Simulation summary

## TaSiTe [P4/nmm, tetragonal]
r2SCAN+rVV10 results
share of sunlight that a flat surface absorbs: 58 %
plasmonic quality −ε1/ε2 at 633 nm: 0.00
reflectance at 633 nm: 36 %
transmittance of daylight through a film 10 nm thick: 41 %
contrast of the reflectance between polarisations at 633 nm: 1 points
ratio of the second-greatest to the greatest of the three principal plasma energies: 1

## LiCa2FeN2 [P42/mcm]
HSE results
largest atomic moment: 2.55 μB
magnetisation: 0.00 T

## BiBO2F2 [P3_121, trigonal]
GGA-PBE results
volume: 14.8 Å³ per atom

## intermetallic ZrTaCu2 [P-6m2, hexagonal]
GGA-PBEsol results
formation energy: 0.24 eV per atom

## WSTe [R3m], sheet, 4 layers
PET-MAD-S 1.6+D3(BJ) (machine-learned potential) results
cleavage energy: 0.51 J/m²

## PbBrCl [Pmn2_1, orthorhombic]
r²SCAN results
volume: 34.9 Å³ per atom

## Mg(N3)2 [Ama2, orthorhombic]
r²SCAN results
volume: 20.0 Å³ per atom

## Cs2NaAcI6 [C2/m]
r2SCAN+rVV10 results
density: 4.45 g/cm³
energy above competing phases: 63 meV/atom
cohesive energy: 3.24 eV/atom

## TaSe3 [P21/m]
r2SCAN+rVV10 results
highest plasma frequency: 1.56 eV
ratio of the highest to the middle plasma frequency: 2.0

## manganese telluride (MnTe2) [Pa-3, cubic]
GGA-PBE results
volume: 24.2 Å³ per atom
observed: volume = 27.89 Å³/atom (diffraction)

## intermetallic CsKCa2Bi2 [Pmn2_1, orthorhombic]
HSE results
computed least direct gap: 1.47 eV

## K2(HTeO3)2·H2O [P2_1, monoclinic]
a switching path (energies and Berry phases in r2SCAN+rVV10) results
ideal switching field: 21.9 MV/cm